Zn4CdS5 (space group I-4m2) | PET-OMAD-S (machine-learned potential) | compression modulus 72 GPa
GdVO4 (space group I41/a), at 300 K | r²SCAN | cubic anharmonic force as a percentage of the harmonic force at classical thermal displacements 14 | percentage contribution of four-phonon processes to the scattering of heat-carrying phonons 3 | percentage of κ$_{lat}$ carried by phonon coherences 5
Nd$_{4}$Re$_{2}$O$_{11}$ (space group P4$_{2}$/n, no. 86) | r²SCAN shifted to the HSE06 gap (remark: 4f levels left out) | calculated absorption onset energy minus bandgap 0.04 eV | E$_{onset}$ (direct absorption, α = 10/μm) 2.63 eV | absorption coefficient at 589 nm from direct transitions 4.8 per μm | limiting efficiency of a 0.5-micrometre-thick solar cell based on the direct absorption spectrum 23.8 %
MgTi3V5O16 (space group P1) | HSE | highest V on-site moment magnitude within atom-centered spheres 1.49 Bohr magnetons
Mg$_{5}$Hg$_{3}$Se$_{16}$ (space group R$\bar{3}$, no. 148) | r²SCAN+rVV10 | theoretical density 5.88 g/cm^3 | cohesive energy (E$_{coh}$) 2.92 eV/atom
Ba3SnS4O (space group R3m) | TASK (remark: doubtful) | harmonic mean of the directional hole effective masses 1.089 m_0
Bi10Te3 (space group R-3m) | r²SCAN+rVV10 | average self-force constant of Bi 79 N/m | average self-force constant of Te 61 N/m
La$_{3}$Sn$_{2}$O (space group Pnma, no. 62) | HSE | calculated energy band gap 0.00 eV
Gd3YAl4O12 (space group Pm) | r²SCAN | electron DOS effective mass 38 m_0 | effective conduction band density of states (300 K) 5.9e+21 per cm³ | energy of the next same-spin conduction band above the lowest conduction band 0.00 eV | energy distance to the bottom of the conduction band of opposite spin 0.03 eV | hole mass 3.3 m_0 | hole DOS mass m$_{dh}$ 5.2 m_0
Mg$_{3}$IrO$_{6}$ (space group R$\bar{3}$, no. 148) | HSE | calculated smallest direct gap 2.00 eV | theoretical density 5.56 g/cm^3 | E$_{compound}$ − E$_{competing}$ phases 43 meV per atom
Ti$_{2}$Nb$_{3}$B$_{6}$ (space group Cmmm, no. 65) | r²SCAN | real permittivity ε′ at 633 nm 2.8 | Im(ε) at 633 nm 19
lacunar spinel GaV4Se8 (space group F-43m) | r²SCAN | magnetic moment 0.38 μ_B/atom; vs experiment: GaV4Se8 (rhombohedral distorted lacunar spinel, R3m): saturation moment per atom = 0.06538 μB (1.8 K, SQUID magnetometry)